| crystal | symmetry | case | measured | functional | remark | result |
|---|---|---|---|---|---|---|
| orthorhombic AuLiS | Cmcm | - | AuLiS (Fddd): volume 18.69 Å³/atom (153 K, diffraction) | vdW-DF-cx | - | volume 19 Å³ per atom |
| AuCd-type PtMo | - | - | - | revTPSS | doubtful: the average over energy may be far from the value at the Fermi level itself, and can even change the other way | density of states within about 0.2 eV of the Fermi level 0.693 states/eV per atom |
| trigonal AgCuPt2 | P-3m1 | - | - | DFT (PBEsol) | - | energy of formation -0.1 eV per atom |
| Ca2MnZnSb2F2 | P-4m2 | transition: Néel | - | r2SCAN linear response, mean field | - | mean-field Néel temperature by linear response 605 K |
| tetragonal LaLiRb2H5 | P4/nmm | - | - | DFT (PBE) | - | density 3.27 g/cm³; energy above competing phases 23 meV/atom; cohesive energy 2.44 eV/atom; states at Fermi level 0.13 per eV per atom |
| monoclinic TiRa2O4 | P2_1/c | temperature: 300 | - | r2SCAN meta-GGA | - | lattice thermal conductivity in its best direction at 300 K by the Boltzmann equation in r2SCAN 1.06 W/(m K); mean lattice thermal conductivity with one isotope of each element at 300 K by the Boltzmann equation in r2SCAN 0.86 W/(m K); share of the heat-carrying phonons' scattering that is by four-phonon collisions at 300 K by the Boltzmann equation in r2SCAN 21 %; free path beyond which half of the heat is carried at 300 K by the Boltzmann equation in r2SCAN 10.2 nm; lattice thermal conductivity along a at 300 K by the Boltzmann equation in r2SCAN 0.79 W/(m K); lattice thermal conductivity along b at 300 K by the Boltzmann equation in r2SCAN 1.06 W/(m K) |
| orthorhombic AgCsO2 | Cmcm | - | - | DFT (PBEsol) | - | volume 24 Å³ per atom |
| Zn2AlTaN4 | I-4 | temperature: 300, grain: 20 | - | Boltzmann equation in PET-OMAD (on a structure that the potential relaxed and DFT didn't) | - | free path beyond which half of the heat is carried at 300 K by the Boltzmann equation in a learned potential 224.3 nm; mean lattice thermal conductivity in grains of 20 nm at 300 K by the Boltzmann equation in a learned potential 4.9 W/(m K) |
| tetragonal TiLiKF6 | P4/nmm | - | - | r2SCAN+U | - | volume 14 Å³ per atom |
| cubic NiSr2PoO6 | Fm-3m | - | - | HSE06 hybrid DFT | - | calculated least direct gap 1.14 eV; density 6.78 g/cm³ |
| cubic Cs7SbTe | F-43m | - | - | r2SCAN+rVV10 | - | density 2.27 g/cm³; energy above competing phases 209 meV/atom; cohesive energy 1.66 eV/atom |
| tetragonal InCu2Pd5 | P4/mmm | - | - | r2SCAN meta-GGA | - | energy of formation -0.3 eV per atom |
| ZrSnSe4 | P2/m | sheet, 1 layer | - | PBE+D3(BJ) | - | cleavage energy 0.4 J/m² |
| triclinic V3Zn2MgO8 | P-1 | - | - | r2SCAN+U | - | density 4.92 g/cm³; energy above competing phases 0 meV/atom |
| cubic SnCuLu | F-43m | - | - | r2SCAN meta-GGA | - | net moment 0.0 μB per atom |
| triclinic Ni11Sr4O25 | P-1 | - | - | r2SCAN+rVV10 | the magnetic order is undecided | largest atomic moment 1.49 μB; magnetisation 0.00 T; lead of parallel spins over the best other order -2 meV per magnetic atom |
| α′-InAg3 | - | - | - | r2SCAN+D3(BJ) | - | calculated band gap 0.0 eV |
| tetragonal CuI | P4/nmm | 2D slab, 2L | - | PBE+D3(BJ) | - | cleavage energy 0.4 J/m² |
| monoclinic MgNa2GeS4 | Pc | - | - | r2SCAN+rVV10 | - | volume 22 Å³ per atom |
| rhombohedral InScN2 | R-3m | - | - | DFT-LDA | without LO-TO splitting | top optical phonon 598 cm⁻¹ |
| monoclinic Sn3InCs5 | P2_1/m | - | - | r2SCAN meta-GGA | - | density 4.08 g/cm³; energy above competing phases 31 meV/atom; cohesive energy 2.04 eV/atom |
| tetragonal InAlSe2 | I4/mcm | - | - | DFT (PBEsol) | - | lowest optical phonon at the zone centre (negative if imaginary) -107.8 cm⁻¹ |
| tetragonal CuAl | P4/mmm | - | - | DFT (PBE) | doubtful | mean Fermi velocity 9.076 10⁵ m/s |
| cubic Zn2PtSc | Fm-3m | - | - | r2SCAN meta-GGA | - | bulk modulus 141 GPa |
| CsTl4Cl5 | P4/m | - | - | r2SCAN+rVV10 | - | density 6.53 g/cm³; energy above competing phases 8 meV/atom; cohesive energy 3.11 eV/atom |
| 1T-TiSSe | - | 2D slab, 5L | - | DFT (PBEsol) | doubtful: it includes the strain energy of another functional's geometry | cleavage energy 0.1 J/m² |
| orthorhombic SnTl2O3 | Pnma | - | - | r2SCAN+rVV10 | - | density 9.38 g/cm³; energy above competing phases -29 meV/atom; cohesive energy 4.13 eV/atom |
| orthorhombic AgNCl | Fddd | - | - | r2SCAN+rVV10 | - | volume 23 Å³ per atom |
| orthorhombic Ba3KGe4 | Imm2 | - | - | r2SCAN meta-GGA | - | resistivity at 300 K of a square wire 8 nm wide in r2SCAN 64.8 μΩ cm |
| tetragonal InCsPo2 | I4/mcm | - | - | HSE06 hybrid DFT | - | calculated least direct gap 1.79 eV |
| rhombohedral Re3VZr2 | R-3m | - | - | DFT-LDA | - | density 13.32 g/cm³; states at Fermi level 0.80 per eV per atom |
| graphite (C) | P6_3/mmc | +2.4% isotropic strain within the (0001) plane | unstrained C (P63/mmc): volume 8.82 Å³/atom (diffraction) | optB88-vdW | - | volume 9 Å³ per atom |